Calculated properties

Mg3 Sb2 (P-3m1) by optB86b-vdW => formation energy -0.4 eV per atom [observed: formation enthalpy -68.1 kcal/mol]
Li2 Se3 Zr1 (C2/m) by DFT (r2SCAN) => formation energy -1.5 eV per atom
Ir1 Te3 Y4 (Cmmm), Imma order by DFT (r2SCAN) => formation energy -1.4 eV per atom
Ca6 Ge1 O8 (Fm-3m) by r2SCANh => formation energy -3.0 eV per atom
Co14 Fe1 Mn1 (Cmmm) by DFT (r2SCAN) => formation energy -0.1 eV per atom
Ba1 K1 P1 S4 (Pnma) by DFT (r2SCAN) => formation energy -1.4 eV per atom
LaZnSbN (R3m) by hybrid DFT (HSE06) => formation energy -0.8 eV per atom
Mn1 O6 Pb2 Pt1 (R-3) by DFT (r2SCAN) => formation energy -1.2 eV per atom
Ta1 W3 (R-3m) by vdW-DF (remark: doubtful: it includes the strain energy of another functional's geometry) => formation energy -0.1 eV per atom
cubic perovskite BaZrO3 by DFT (r2SCAN) => formation energy -3.6 eV per atom [observed: formation enthalpy -1780 kJ/mol (298 K, Barin's thermochemical tables)]
Co1 K1 Na2 O4 (I-42m) by r2SCAN+U => formation energy -1.3 eV per atom
La1 Pt2 (Cmcm) by DFT (r2SCAN) => formation energy -1.1 eV per atom